* AgInGeSe4 (I-4, No. 82): r2SCAN meta-GGA volume 27 Å³/atom
* Na4Cl3F (Pm-3m): PBE+D3(BJ) volume 20 Å³/atom
* TbB2C (Pbam): DFT (PBE) density 7.34 g/cm³, energy above competing phases -13 meV/atom, states at Fermi level 0.21 per eV per atom
* Ta (Im-3m, No. 229): rev-vdW-DF2 density of states within about 0.4 eV of the Fermi level 1.362 states/eV per atom
* AlBNAs (R3m, No. 160): PET-OMat-S (machine-learned potential) bulk modulus 142 GPa
* ordered InSe0.75S0.25 (C2/m, No. 12), isolated sheet, 2L: r2SCAN+D3(BJ) cleavage energy 0.3 J/m2
* CsCl-type KBr: r2SCAN meta-GGA magnetic moment 0.0 μB/atom
* GaAl2N3 (gallium aluminum nitride) (I4/mmm, No. 139), ε_biax = -2.25% in the (100) plane, all other strains zero: DFT-LDA electron effective mass 0.49 m_e
* Cr2Cl3Br3, sheet: RPBE+U hole mass (harmonic mean over directions) 1.387 m_e, largest spin moment on one atom 3.208 μB
* LiMnIO6 (P312, No. 149): a test of r2SCAN's magnetic order (no splitting calculated) mean altermagnetic splitting in HSE06 0.000 eV
* RaSrSb (radium strontium antimonide) (Pnma, No. 62): r2SCAN+rVV10 calculated band gap 0.0 eV
* perovskite KMgF3 (Pm-3m), at 3 GPa: HSE06@PBE calculated band gap 9.8 eV
* Sr3WN4 (P-421c): r2SCAN with independent particles and HSE06's gap, at 589 nm birefringence at 589 nm, if that lies below the direct gap 0.058, refractive index at 589 nm, if that lies below the direct gap 2.43
* rock-salt ZrC (Fm-3m), at 4 GPa: DFT (PBEsol) elastic constant C44 157.8 GPa, Poisson's ratio (Hill average) 0.215, longitudinal speed of sound in a polycrystal 8.457 km/s, transverse speed of sound in a polycrystal 5.093 km/s, elastic Debye temperature 721.8 K [measured: ZrC (Fm-3m) at ambient pressure: longitudinal speed of sound = 8.24 km/s (298 K); ZrC (NaCl type, Fm-3m) at ambient pressure: Debye temperature = 690 K (from elastic constants); ZrC (cubic, Fm-3m) at ambient pressure: Poisson's ratio = 0.196 (293 K, polycrystal average from single-crystal data); ZrC (rock salt, Fm-3m) at ambient pressure: C44 = 159 GPa (single crystal)]
* ZnZr2N2Cl4 (Pmm2, No. 25): r2SCAN+rVV10 density 3.66 g/cm³, energy above competing phases 57 meV/atom, cohesive energy 5.04 eV/atom
* TlGaS2, sheet, on the lattice of TlGaSe2: PBEsol+D3(BJ) calculated band gap 0.8 eV
* USbAs (I4/mmm, No. 139): r2SCAN+rVV10 density 9.75 g/cm³, cohesive energy 4.68 eV/atom, states at Fermi level 0.189 per eV per atom [measured: USbAs (Cu2Sb type, P4/nmm): density = 9.9 g/cm³ (X-ray density, X-ray diffraction)]
* Po3TeO9 (R-3, No. 148): an optimally tuned hybrid (PBE-based) tuned share of exact exchange at short range 23.4 %, spread of the Wannier function that it's tuned on 0.90 Å²
* K3IF2 (P-3m1, No. 164): r2SCAN meta-GGA density 3.05 g/cm³, energy above competing phases 108 meV/atom, cohesive energy 3.34 eV/atom
* L12 Ni3Si: r2SCAN meta-GGA mean Fermi velocity 1.563 10⁵ m/s
* TiMoB2 (titanium molybdenum boride) (Amm2, No. 38): DFT (PBE) formation energy -0.8 eV/atom
* RuNi (P-3m1): DFT (PBEsol) formation energy 0.1 eV/atom
* NiCu4Zn (Cmmm): r2SCAN, for the best-conducting or the mean polarisation (remark: above a zero of ε1 at 4.68 eV that is too damped to count) energy of the lowest plasmon for the best-conducting or the mean polarisation 10.67 eV
* gamma-Sr2GeSe4: r2SCAN+rVV10 electron effective mass 0.48 m_e
* VMn (Pm-3m): DFT (PBEsol) density 7.70 g/cm³, states at Fermi level 0.30 per eV per atom
* LaScTa2O8 (P2): MACE-MPA-0 (machine-learned potential) lowest optical phonon at the zone centre (negative if imaginary) 75.99 cm⁻¹
* TiGeO4 (Pmmm): r2SCAN meta-GGA density 5.16 g/cm³, energy above competing phases 21 meV/atom, cohesive energy 5.87 eV/atom
* BaMn2Cu2Sb3 (P4mm): r2SCAN meta-GGA density 6.34 g/cm³, cohesive energy 3.36 eV/atom, states at Fermi level 0.466 per eV per atom
* alpha-NaOH: r2SCAN meta-GGA volume 10 Å³/atom [measured: NaOH (P21/m): volume = 10.98 Å³/atom (diffraction)]
* intermetallic LaIrBe (P4/nmm, No. 129): DFT (PBE) density 8.67 g/cm³, energy above competing phases 60 meV/atom, cohesive energy 5.61 eV/atom, states at Fermi level 0.89 per eV per atom
* SbIO6 (Pn-3, No. 201): r2SCAN+rVV10 density 5.92 g/cm³, energy above competing phases 75 meV/atom, cohesive energy 3.38 eV/atom
* Li4Ag2Te3 (lithium silver telluride) (P-3m1, No. 164): DFT (PBEsol) density 5.11 g/cm³